{"compound": "tetragonal Hf2CoIn", "space_group": "P4/mmm, #123", "system": "ferromagnetic", "method": "DFT-LDA", "DOS within ~0.4 eV of EF [states/eV per atom]": 1.014, "spin polarisation of the electronic states near the Fermi level [%]": -0.78, "largest atomic spin magnetic moment [Bohr magnetons]": 0.522}
{"compound": "rhombohedral Rb2SrBe2H8", "space_group": "R-3m, #166", "method": "r2SCAN+rVV10", "Vzz at the Rb nucleus [×10²¹ V/m²]": 0.90, "asymmetry parameter η of the Rb EFG tensor": 0.00, "Rb quadrupolar coupling magnitude [MHz]": 2.89, "highest NQR transition frequency for Rb [MHz]": 1.45, "Vzz at the Sr nucleus [×10²¹ V/m²]": -3.49, "asymmetry parameter η of the Sr EFG tensor": 0.00}
{"compound": "monoclinic AgGa(SeO4)2", "space_group": "C2/m, #12", "method": "r2SCAN meta-GGA", "one-dimensional rms displacement of Ag atoms at 0 K [Å]": 0.052, "one-dimensional rms displacement of Ga atoms at 0 K [Å]": 0.040, "one-dimensional rms displacement of Se atoms at 0 K [Å]": 0.036, "one-dimensional rms displacement of O atoms at 0 K [Å]": 0.064}
{"compound": "monoclinic LaYNi", "space_group": "P21/m, #11", "method": "r2SCAN meta-GGA", "hyperbolic window width [eV]": 0.00, "mean imaginary dielectric constant ε₂ due to interband transitions at wavelengths of 800 to 2500 nm": 36}
{"compound": "monoclinic Ta2IrS6", "space_group": "C2/m, #12", "method": "r2SCAN+rVV10", "average Bader charge of Ir [e]": 0.28, "average Bader charge of Ta [e]": 2.06, "average Bader charge of S [e]": -0.73}
{"compound": "ScAuAl", "space_group": "P-62c", "system": "-1.6% biaxial strain in the (10-10) plane", "measured": "unstrained ScAuAl (P-62c): a = 7.229, c = 7.242 Å (single crystal, 295 K, single-crystal X-ray diffraction)", "method": "DFT (PBEsol)", "remark": "doubtful: the k-mesh, or the interpolation on it, may be too coarse", "length of lattice vector c [Å]": 7.318, "shortest Sc–neighbor distance in the first coordination shell [Å]": 2.789, "largest Sc–ligand distance in the first coordination shell [Å]": 3.193}
{"compound": "Co(0001)/LaAlO3(11−20) (rhombohedral perovskite type)", "method": "r2SCAN+rVV10", "separation between the metal and substrate slabs [Å]": 1.64}
{"compound": "BaSrScGaO5", "space_group": "Cc", "system": "temperature: 300", "method": "HSE06 hybrid DFT", "HSE06 lattice thermal conductivity along the most conductive direction at 300 K [W/(m·K)]": 2.70, "κL,avg (300 K, isotopically pure, BTE, HSE06) [W/(m·K)]": 2.43, "relative weight of the four-phonon channel in the scattering of phonons that carry heat, from HSE06-based Boltzmann transport at 300 K [%]": 9.5, "phonon mean free path at 50% cumulative lattice thermal conductivity at 300 K (BTE, HSE06) [nm]": 34.3, "lattice contribution to the a-axis thermal conductivity at 300 K (HSE06 + BTE) [W/(m·K)]": 2.02, "κL along b at 300 K (BTE, HSE06) [W/(m·K)]": 2.56}
{"compound": "SrTaGe3", "space_group": "P63/mmc", "method": "r2SCAN meta-GGA", "Sr 4d PDOS at EF (states/eV/Sr atom)": 0.096, "Ta 5d PDOS at EF (states/eV/Ta atom)": 0.52, "Ge 4s PDOS at EF (states/eV/Ge atom)": 0.022, "Ge 4p PDOS at EF (states/eV/Ge atom)": 0.16}
{"compound": "cubic Cs2CaMgF6", "space_group": "Fm-3m, #225", "method": "DFT (PBEsol)", "average electron effective mass [mₑ]": 0.43}
{"compound": "trigonal LiSrZnF6", "space_group": "P312, #149", "method": "HSE06 hybrid DFT", "DOS within ~0.2 eV of EF [states/eV per atom]": 0.893}
{"compound": "trigonal PbUNbO6", "space_group": "P-31c, #163", "method": "r2SCAN+U", "formation energy [eV/atom]": -2.82}